When ordered Cd0.25Zn0.75O in P-4m2 is calculated with DFT-PBEsol, the calculated smallest direct gap is 0.186 eV. When Cd0.25Zn0.75O (alloy, P63mc) is measured, the band gap is 2.46 eV (film, near-band-edge luminescence).

When Cd1 Hg1 S4 Zn2 in I-42m (+2% [001] uniaxial strain, lateral dimensions fixed) is calculated with DFT-HSE06, the calculated smallest direct gap is 1.949 eV, the energy relative to the unstrained cell is 2.141 meV/atom and the uniaxial stress, positive in tension is 1.721 GPa.

When Cu2 Rb2 S1 Se1 in Amm2 (same cell size and shape as Cs2Cu2SSe) is calculated with r2SCAN+D3(BJ)-ATM, the calculated smallest direct gap is 1.758 eV.

When CBr3F3Ge in C2/m is calculated with ωB97X, the calculated smallest direct gap is 9.822 eV.

When α-SnSe in Pnma is calculated with GW (G₀W₀@r2SCAN), the calculated smallest direct gap is 1.379 eV. In experiments on it, the smallest direct gap is 1.3 eV.

When K1 La1 O6 Ti2 in C2/m is calculated with optB88-vdW, the calculated smallest direct gap is 3.475 eV.

We ran ωB97X on Cu1 Se2 Tl1 in P-4m2 and found that its calculated smallest direct gap is 3.442 eV.

When Al1 Ga4 In2 Sb7 in R3m is calculated with DFT-HSE06, the calculated smallest direct gap is 0.479 eV.